Simulation summary

Heusler AlTiCo2
functional: RPBE
spin moment of Co: 0.66 μB
expt.: ordered moment 0.35 μB (for Co)